CaNi3Ga2 (P6_3/mmc) by DFT (r2SCAN) -> V/N 15.4 Å3/atom
Sn3PbTe4 (Pm-3m), at 1.5 gigapascals by MS1 -> V/N 31.1 Å3/atom
InAl3AsSb3 (R3m) by DFT (r2SCAN) -> V/N 29.2 Å3/atom
Ag3Tl3P2 (R-3m) by r2SCAN+rVV10 -> V/N 23.7 Å3/atom
BaNb2O6 (barium metaniobate) (P-31m) by DFT (r2SCAN) -> V/N 15.6 Å3/atom; vs expt.: BaNb2O6 (P21/c): volume = 13.86 Å³/atom (diffraction)
CsLi2NbS4 (I-42m) by r2SCAN+rVV10 -> V/N 25.8 Å3/atom
Ga4As3N (P-43m) by DFT (PBEsol) -> V/N 19.4 Å3/atom
Li2ZnSiO4 (lithium zinc orthosilicate) (Pmn2_1) by DFT (r2SCAN) -> V/N 10.1 Å3/atom
ScV2Fe9 (R-3m) by DFT (r2SCAN) -> V/N 13.3 Å3/atom
NbAgSi2 (P4/nmm) by OFR2 -> V/N 15.4 Å3/atom
orthorhombic potassium tetrathioantimonate by r2SCAN+D4 -> V/N 28.8 Å3/atom; vs expt.: volume = 29.12 Å³/atom (diffraction)
Ba3GeTe4 (P4/mmm) by rSCAN -> V/N 40.5 Å3/atom
Ba6Cd2As2S5 (R-3m) by r2SCAN+rVV10 -> V/N 30.8 Å3/atom
Au2SbAs (R-3m) by DFT (r2SCAN) -> V/N 21.2 Å3/atom
KPuTeS (R3m) by r2SCAN+rVV10 -> V/N 31.3 Å3/atom
Zr0.625Hf0.375O2 (P2_1/c), statistically disordered mixed crystal by DFT (r2SCAN) -> V/N 11.7 Å3/atom
Nb4VGe3 (I4/mcm) by DFT (r2SCAN) -> V/N 16.0 Å3/atom
Rh5Pt3 (Cmmm) by DFT (r2SCAN) -> V/N 14.3 Å3/atom
Be3V2O8 (R3) by DFT (r2SCAN) -> V/N 10.7 Å3/atom
Dy2Os2Sn (C2/c) by DFT (PBEsol) -> V/N 21.2 Å3/atom
SrNb2O6 (P21/c) by r2SCANh -> V/N 13.2 Å3/atom; vs expt.: volume = 13.18 Å³/atom (diffraction)
Mg2Y3Sc (P4/mmm), uniaxial strain ε = +3% along [100] by DFT (LDA) -> V/N 26.3 Å3/atom
C12H15ClN4O3 (P-1) by r2SCAN+rVV10 -> V/N 9.3 Å3/atom
half-Heusler NbRhSn by hybrid DFT (HSE06) -> V/N 19.2 Å3/atom; vs expt.: volume = 19.21 Å³/atom (diffraction)
Ga4P3Bi (P-43m) by DFT (PBEsol) -> V/N 22.6 Å3/atom
Cr2Ni5Rh2 (P-1) by DFT (r2SCAN) -> V/N 11.8 Å3/atom
C26H16N6 (P-1) by r2SCAN+rVV10 -> V/N 10.5 Å3/atom; vs expt.: volume = 11.52 Å³/atom (299 K, diffraction)
SrMg3Ag2 (P6/mmm) by DFT (r2SCAN) -> V/N 24.2 Å3/atom
BaTi2Nb2O6 (P4/mmm) by r2SCANh -> V/N 12.4 Å3/atom
TaC (tantalum monocarbide) (P6_3/mmc) by DFT (r2SCAN) -> V/N 11.1 Å3/atom; vs expt.: TaC (Fm-3m): volume = 11.04 Å³/atom (diffraction)
SrCaSi (P4/nmm) by DFT (r2SCAN) -> V/N 33.6 Å3/atom; vs expt.: SrCaSi (Pnma): volume = 30.63 Å³/atom (diffraction)
Nb6Ga3N2 (P63/mcm) by DFT (r2SCAN) -> V/N 15.0 Å3/atom